Calculations on tetragonal Ag2 Mg1 S4 Si1 in I4̄ with r²SCAN yield a n_o of 2.316 and a refractive index for polarisation parallel to the c-axis of 2.239.
Calculations on Mg2ZnO3 in Cmc21 with r²SCAN yield a refractive index for light polarized along the a axis of 1.771, a n (E ∥ b) of 1.774 and a refractive index for polarisation parallel to the c-axis of 1.797.
Calculations on SrSn3S4 in Pm with r²SCAN yield a n for E ∥ (θ = 18° from z, φ = 180° from x) of 3.111, a n for E ∥ (θ = 72° from z, φ = 0° from x) of 3.319 and a n (E ∥ b) of 3.499.
Calculations on tetragonal Ba4 Sn1 Te5 in I4 with r2SCAN and r2SCAN+rVV10 yield a n_o of 2.588 and a refractive index for polarisation parallel to the c-axis of 2.524.
When In0.5Al0.5P (alloy, F-43m) is measured, the refractive index is 2.9251 (film, at 1735.21 nm, spectroscopic ellipsometry at 1.735 µm). Calculations on tetragonal ordered In₀.₅Al₀.₅P in P4̄m2 with r²SCAN yield a n_o of 2.882 and a refractive index for polarisation parallel to the c-axis of 2.902.
When Mo1 O3 (Pnma) is measured, the refractive index is 2.3. Calculations on hexagonal Mo1 O3 in P6₃ with r²SCAN yield a n_o of 2.409 and a refractive index for polarisation parallel to the c-axis of 2.304.